DFT results

| Compound | Symmetry | Case | Functional | Result | measured |
|---|---|---|---|---|---|
| zinc-blende CdTe | - | - | r2SCAN+rVV10 | lattice thermal conductivity along the a axis at 300 K from the Boltzmann transport equation with r2SCAN 5.41 W m⁻¹ K⁻¹; b-axis lattice thermal conductivity at 300 K from the Boltzmann transport equation with r2SCAN 5.41 W m⁻¹ K⁻¹; κ_L along c at 300 K (r2SCAN-BTE) 5.41 W m⁻¹ K⁻¹; mean free path above which phonons carry half of the heat at 300 K (Boltzmann transport, r²SCAN) 150.0 nm; r2SCAN-BTE orientationally averaged lattice thermal conductivity at 300 K in the isotopically pure limit 5.53 W m⁻¹ K⁻¹; four-phonon (4ph) share of scattering among the phonons responsible for heat transport at 300 K from the Peierls–Boltzmann equation in r2SCAN 36.0 % | thermal conductivity 5.85 W/(m K) (sphalerite, 300 K), thermal conductivity 6.28 W/(m K) |
| BiCdS₂Br | C2/m, monoclinic | holes in the valence band | r2SCAN with spin–orbit coupling | (S²σ/τ)_max at T = 300 K 18 ×10¹⁰ W/(m K² s); (S²σ/τ)_max at T = 600 K 37 ×10¹⁰ W/(m K² s); (S²σ/τ)_max at T = 900 K 50 ×10¹⁰ W/(m K² s) | - |
| Eu₂ZnH₆ | P3̄m1, trigonal | - | MACE-MPA-0 (machine-learned potential) | bulk modulus 54 GPa | - |
| ZnAs | P1̄, triclinic | - | DFT-LDA | atomic volume 19.6 Å³ per atom | ZnAs (Pbca): volume 19.46 Å³/atom (100 K, diffraction) |
| In₃SeS₃ | I4̄3m, cubic | - | r2SCAN meta-GGA | bare intraband plasma frequency ħω_p 3.03 eV; lowest plasmon energy 1.25 eV; transparency bandwidth above the plasmon resonance 1.07 eV; solar absorptance at zero transmittance 67 %; visible light transmission (VLT) through a 10 nm film 78 %; interband ε_2 averaged over 800–2500 nm 3.3 | - |
| BaRh2Ge2 | I4/mmm | - | r2SCAN meta-GGA | elastic modulus c11 156 GPa; elastic modulus c12 68.8 GPa; elastic modulus c13 47.5 GPa; elastic modulus c33 67.9 GPa; elastic modulus c44 44.3 GPa; elastic modulus c66 72.7 GPa | - |
| Ta2RuNiSi2 | R3m | (11-20) surface, 10.2 Å film | r2SCAN meta-GGA | surface ionization potential (IP) 4.35 eV | - |
| MgZn₅SSe₅ | Pm, monoclinic | - | r2SCAN meta-GGA | unit-cell edge length a 6.948 angstrom; lattice parameter b 4.001 angstrom; c-axis length 9.812 angstrom | - |
| TaW₈Mo₃ | C2/m, monoclinic | - | r2SCAN meta-GGA | Re(ε) at 633 nm 0.52; absorptive part ε_2 of the complex permittivity for 633 nm light 28 | - |
| Ag₂ZrTe₃ | P2₁/m, monoclinic | - | HSE06 hybrid DFT | calculated E_g (monolayer) 0.75 eV | - |
| K2TeCl5 | Cmcm | - | r2SCAN+rVV10 | per-atom electron population of the occupied K(3p) states 6.0; centre of gravity of the occupied K 3p states with respect to the Fermi energy -13.91 eV; per-atom electron population of the occupied Te(5s) states 1.7; centre of gravity of the occupied Te 5s states with respect to the Fermi energy -11.02 eV; per-atom electron population of the occupied Te(5p) states 2.9; per-atom electron population of the occupied Cl(3p) states 5.5 | - |
| Sc5AsS5 | C2/m | - | r2SCAN meta-GGA | average QTAIM charge of Sc 1.74 e; average QTAIM charge of As -1.76 e; average QTAIM charge of S -1.39 e | - |
| LaScCu2Ga2 | P-3m1 | at 3 GPa | rMS-RPBEl | mean density of states in a window of roughly ±0.2 eV centred on E_F 0.565 states/eV per atom | - |
| zircon-type HfSiO₄ | - | P incorporated on the Si sublattice adjacent to Y incorporated on the Hf sublattice (P_Si–Y_Hf) | r2SCAN meta-GGA | (0/2−) CTL above the VBM 5.11 eV | - |
| SrP₃ | C2/m, monoclinic | - | r2SCAN+rVV10 | net spin moment 0.00 μB per atom | - |
| Ba₂LuCmO₆ | Fm3̄m, cubic | - | r2SCAN meta-GGA | ω_p 2.44 eV; Fermi velocity v_F (rms) 3.42 ×10⁵ m/s; product of electrical resistivity ρ and carrier mean free path λ 29.7 ×10⁻¹⁶ Ω m²; current spin polarisation P 100 % | - |